DFT results

- Tm2PdPtSb2 in P-4m2, superlattice period 1 + 1: MACE-MPA-0 (machine-learned potential) volume per atom 23.3 Å3/atom
- InScO3 in Ia-3, statistically disordered mixed crystal: r²SCAN volume per atom 12.5 Å3/atom
- magnesium polonide (MgPo) in F-43m: r²SCAN volume per atom 36.9 Å3/atom
- MgZrTi2N4 in P4/mmm: r²SCAN volume per atom 10.3 Å3/atom
- CrSbF4 in Pmn2_1: r2SCAN+U volume per atom 16.9 Å3/atom
- Mg3WPd12 in P4/mmm, pressure: 6 GPa: MACE-MPA-0 (machine-learned potential) volume per atom 15.0 Å3/atom
- nickel monotelluride (NiTe) in R-3m: r2SCAN+rVV10 volume per atom 21.0 Å3/atom [experiment: NiTe (P63/mmc): volume 18.15 Å³/atom (diffraction)]
- TiAg in P4/mmm: PET-OMat-S (machine-learned potential) volume per atom 17.2 Å3/atom [experiment: volume 17.17 Å³/atom (diffraction)]
- In2Ga2P3As in R3m: HSE volume per atom 23.7 Å3/atom
- copper(II) metasilicate (CuSiO3) in Pmma, under uniaxial strain of -3% in the [010] direction: r2SCAN+D3(BJ) (remark: not the ground state) volume per atom 11.1 Å3/atom [experiment: unstrained CuSiO3 (R-3): volume 15.50 Å³/atom (diffraction)]
- LuNiSn in Pnma: r²SCAN volume per atom 19.2 Å3/atom
- HfPtAl in P-62m: r²SCAN volume per atom 17.4 Å3/atom